First-principles data

## Hf$_2$Zr$_3$Rh in #65
r2SCAN results
energy above the convex hull: 68 meV atom⁻¹
cohesion energy: 6.14 eV/atom
N(E$_F$): 1.01 per eV per atom
bare electronic specific heat coefficient γ: 14.28 mJ/(mol K²)
calculated density: 9.68 g cm⁻³
formation energy per atom including spin-orbit coupling: -0.267 eV/atom

## BaPtAuBiSb in #11
r²SCAN+rVV10 results
energy above the convex hull: 2 meV atom⁻¹
cohesion energy: 4.25 eV/atom
N(E$_F$): 0.30 per eV per atom
bare electronic specific heat coefficient γ: 3.60 mJ/(mol K²)
calculated density: 10.99 g cm⁻³
formation energy per atom including spin-orbit coupling: -0.725 eV/atom

## BaPtAl$_2$ in #166
r2SCAN results
energy above the convex hull: 53 meV atom⁻¹
cohesion energy: 4.53 eV/atom
N(E$_F$): 0.55 per eV per atom
bare electronic specific heat coefficient γ: 5.16 mJ/(mol K²)
calculated density: 6.42 g cm⁻³
formation energy per atom including spin-orbit coupling: -0.799 eV/atom

## Am$_2$CmN$_3$ in #164
r2SCAN results
energy above the convex hull: 5 meV atom⁻¹
cohesion energy: 5.18 eV/atom
N(E$_F$): 0.83 per eV per atom
bare electronic specific heat coefficient γ: 2.36 ×10⁻⁴ k_B/K per atom
calculated density: 13.64 g cm⁻³
total magnetic moment: 19 μB per formula unit

## EuY$_2$S$_4$ in #62
r2SCAN results
energy above the convex hull: 0.0 meV atom⁻¹
cohesion energy: 5.63 eV/atom
N(E$_F$): 0.25 per eV per atom
bare electronic specific heat coefficient γ: 4.06 mJ/(mol K²)
calculated density: 4.48 g cm⁻³
experimental value: EuY2S4 (Th3P4 type, I-43d): density 5 g/cm³ (pycnometer)

## Sc$_3$Cu$_2$Au in #164
r2SCAN results
energy above the convex hull: 12 meV atom⁻¹
cohesion energy: 4.35 eV/atom
N(E$_F$): 0.61 per eV per atom
bare electronic specific heat coefficient γ: 8.70 mJ/(mol K²)
calculated density: 7.12 g cm⁻³
formation energy per atom including spin-orbit coupling: -0.486 eV/atom

## Li$_2$Mn$_2$N$_3$ in #12
r2SCAN results
energy above the convex hull: 79 meV atom⁻¹
cohesion energy: 3.97 eV/atom
N(E$_F$): 0.18 per eV per atom
bare electronic specific heat coefficient γ: 2.87 mJ/(mol K²)
calculated density: 3.74 g cm⁻³

## Sc$_2$HfCuAu$_2$Zn$_3$ in #38
r2SCAN results
energy above the convex hull: 17 meV atom⁻¹
cohesion energy: 3.80 eV/atom
N(E$_F$): 0.64 per eV per atom
bare electronic specific heat coefficient γ: 13.50 mJ/(mol K²)
calculated density: 9.85 g cm⁻³
formation energy per atom including spin-orbit coupling: -0.542 eV/atom

## FeCoP in P-62m
r2SCAN results
energy above the convex hull: 126 meV atom⁻¹
cohesion energy: 4.56 eV/atom
N(E$_F$): 0.15 per eV per atom
bare electronic specific heat coefficient γ: 1.08 mJ/(mol K²)
calculated density: 7.55 g cm⁻³

## RhPt6Ag in P4/mmm
r2SCAN results
energy above the convex hull: 24 meV atom⁻¹
cohesion energy: 5.31 eV/atom
N(E$_F$): 0.96 per eV per atom
bare electronic specific heat coefficient γ: 18.08 mJ/(mol K²)
calculated density: 18.7 g cm⁻³
formation energy per atom including spin-orbit coupling: -0.001 eV/atom

## CaScIn in #194
r2SCAN results
energy above the convex hull: 55 meV atom⁻¹
cohesion energy: 3.25 eV/atom
N(E$_F$): 0.16 per eV per atom
bare electronic specific heat coefficient γ: 1.11 mJ/(mol K²)
calculated density: 4.16 g cm⁻³

## NpIr$_2$ in #227
r2SCAN results
energy above the convex hull: 0.0 meV atom⁻¹
cohesion energy: 6.92 eV/atom
N(E$_F$): 1.17 per eV per atom
bare electronic specific heat coefficient γ: 8.25 mJ/(mol K²)
calculated density: 19.04 g cm⁻³
formation energy per atom including spin-orbit coupling: -0.726 eV/atom
experimental value: Sommerfeld coefficient 230.1 mJ/(mol K²) (in the normal state above the Néel temperature)

## SrIrZn$_2$ in #160
r2SCAN results
energy above the convex hull: 30 meV atom⁻¹
cohesion energy: 3.31 eV/atom
N(E$_F$): 0.46 per eV per atom
bare electronic specific heat coefficient γ: 4.32 mJ/(mol K²)
calculated density: 7.72 g cm⁻³
formation energy per atom including spin-orbit coupling: -0.332 eV/atom

## Zr$_3$PtAl$_3$ in #63
r2SCAN results
energy above the convex hull: 91 meV atom⁻¹
cohesion energy: 5.50 eV/atom
N(E$_F$): 0.54 per eV per atom
bare electronic specific heat coefficient γ: 8.96 mJ/(mol K²)
calculated density: 6.93 g cm⁻³
formation energy per atom including spin-orbit coupling: -0.711 eV/atom

## KPb(CO$_3$)$_2$ in #15
r2SCAN results
energy above the convex hull: 48 meV atom⁻¹
cohesion energy: 5.09 eV/atom
N(E$_F$): 0.23 per eV per atom
bare electronic specific heat coefficient γ: 5.5 mJ/(mol K²)
calculated density: 4.23 g cm⁻³
formation energy per atom including spin-orbit coupling: -1.463 eV/atom

## NiTi$_4$S$_8$ in #166
r2SCAN results
energy above the convex hull: 67 meV atom⁻¹
cohesion energy: 4.97 eV/atom
N(E$_F$): 0.47 per eV per atom
bare electronic specific heat coefficient γ: 14.3 mJ/(mol K²)
calculated density: 3.51 g cm⁻³

## Ce$_3$Tb$_5$N$_8$ in #166
r2SCAN results
energy above the convex hull: 8 meV atom⁻¹
N(E$_F$): 0.38 per eV per atom
bare electronic specific heat coefficient γ: 14.4 mJ/(mol K²)
calculated density: 8.93 g cm⁻³
total magnetization excluding the 4f moments of terbium: 0.00 μB per formula unit

## Ni$_5$Cu$_6$ in #12
r2SCAN results
energy above the convex hull: 50 meV atom⁻¹
cohesion energy: 4.19 eV/atom
N(E$_F$): 0.82 per eV per atom
bare electronic specific heat coefficient γ: 21.2 mJ/(mol K²)
calculated density: 9.31 g cm⁻³

## Lu$_5$Zr$_3$Ni$_{16}$As$_{12}$ in #189
r2SCAN results
energy above the convex hull: 0.0 meV atom⁻¹
cohesion energy: 4.95 eV/atom
N(E$_F$): 0.49 per eV per atom
bare electronic specific heat coefficient γ: 41.4 mJ/(mol K²)
calculated density: 9.29 g cm⁻³

## CaNiGe in #12
r2SCAN results
energy above the convex hull: 21 meV atom⁻¹
cohesion energy: 4.10 eV/atom
N(E$_F$): 0.48 per eV per atom
bare electronic specific heat coefficient γ: 3.42 mJ/(mol K²)
calculated density: 4.77 g cm⁻³

## Ca$_3$LaRh$_2$ in #12
r2SCAN results
energy above the convex hull: 87 meV atom⁻¹
cohesion energy: 3.90 eV/atom
N(E$_F$): 0.55 per eV per atom
bare electronic specific heat coefficient γ: 7.80 mJ/(mol K²)
calculated density: 4.79 g cm⁻³

## Mn$_2$Au$_6$Al in #136
r2SCAN results
energy above the convex hull: 8 meV atom⁻¹
cohesion energy: 3.70 eV/atom
N(E$_F$): 0.25 per eV per atom
bare electronic specific heat coefficient γ: 5.22 mJ/(mol K²)
calculated density: 14.6 g cm⁻³
formation energy per atom including spin-orbit coupling: -0.312 eV/atom

## Hf$_6$BP$_2$ in #189
r2SCAN results
energy above the convex hull: 34 meV atom⁻¹
cohesion energy: 6.58 eV/atom
N(E$_F$): 0.22 per eV per atom
bare electronic specific heat coefficient γ: 4.68 mJ/(mol K²)
calculated density: 12.32 g cm⁻³
formation energy per atom including spin-orbit coupling: -0.903 eV/atom

## Zr$_4$CoCu in #124
r2SCAN results
energy above the convex hull: 29 meV atom⁻¹
cohesion energy: 5.37 eV/atom
N(E$_F$): 0.96 per eV per atom
bare electronic specific heat coefficient γ: 13.56 mJ/(mol K²)
calculated density: 7.21 g cm⁻³